DFT results

formula & space group & system & functional & result & experiment \\
\hline
PdSe2 & C2/c & - & HSE06 hybrid DFT & calculated smallest direct band-gap energy E_g,dir 1.02 eV; theoretical density 6.90 g/cm^3; energy above the lowest-energy combination of other phases 36 meV atom⁻¹ & PdSe2 (distorted pyrite-type orthorhombic, Pbca): density 6.77 g/cm³ \\
In2BeS4 & I-42m, tetragonal & - & r2SCAN meta-GGA & basal-plane hole effective mass 2.0 m₀; hole effective mass along c 2.1 m₀ & - \\
Ni3In & P63/mmc & (10-10) surface, 9.1 Å film & HSE06 hybrid DFT & calculated energy band gap 0.0 eV & bulk Ni3In (P63/mmc): band gap 0 eV (a metal, no gap) \\
InV3 & Cmcm, orthorhombic & - & optB88-vdW & DOS near E_F (about ±0.2 eV) 0.846 states/eV per atom & - \\
HfGaTe & P4/nmm, tetragonal & - & r2SCAN meta-GGA & unscreened free-carrier plasma energy ħω_p 4.66 eV; smallest principal value of unscreened ħω_p 2.75 eV; lowest bulk plasmon energy 17.54 eV; solar absorptivity of the opaque material 50 %; visible light transmittance of a 10 nm film 40 %; width of the photon-energy range with hyperbolic dispersion 0.00 eV & - \\
NiZr4P6O24 & Pc, monoclinic & - & r2SCAN+U & spin splitting between the valence band edges 0.00 eV; energy of the other spin channel's band edge above the conduction band minimum 1.69 eV & - \\
SnCu2MgTe3Se & Cm, monoclinic & - & r2SCAN meta-GGA & average distance from the Sn site to its 4 nearest neighbors 2.748 Å & - \\
Ti2HfSi6 & C222, orthorhombic & - & MS2 & calculated energy band gap 0.0 eV & - \\
Mn9NbTa2 & P1, triclinic & - & r2SCAN meta-GGA & mean Bader charge on tantalum atoms 0.66 e; mean Bader charge on niobium atoms 0.71 e; mean Bader charge on manganese atoms -0.23 e & - \\
PdNi4 & Immm, orthorhombic & - & HSE06 hybrid DFT & calculated energy band gap 0.0 eV & - \\
SnCoGdH2 & P6_3/mmc, hexagonal & - & r2SCAN meta-GGA & net magnetization 1.5 μ_B/atom & - \\
LiNaRbAs & R3m, rhombohedral & - & HSE06 hybrid DFT & formation enthalpy -0.5 eV per atom & - \\
Mo2Co2Si3Ge & P4mm, tetragonal & - & PET-OMat-S (machine-learned potential) & elastic stiffness coefficient c11 187.9 GPa; elastic stiffness coefficient c12 205.4 GPa; elastic stiffness coefficient c13 148.9 GPa; elastic stiffness coefficient c33 239.4 GPa; elastic stiffness coefficient c44 53.12 GPa & - \\
Sr4CaSe3S2 & Cm, monoclinic & - & PET-OMat-S (machine-learned potential) & lowest ω_opt(Γ) (< 0 if imaginary) 80.00 cm⁻¹ & - \\
delafossite copper(I) gallium oxide & R-3m, rhombohedral & 600 K & r2SCAN meta-GGA & frequency below which phonons contribute 50% of κ_L 75 cm⁻¹; frequency below which phonons contribute 90% of κ_L 256 cm⁻¹ & - \\
Hf4MnN5 & I4/m, tetragonal & - & r2SCAN meta-GGA & shear modulus G 164 GPa; tensile modulus 406 GPa; Poisson ratio (ν) 0.24; theoretical density 12.2 g/cm^3; bulk modulus (K) 259 GPa; A^U 0.11 & - \\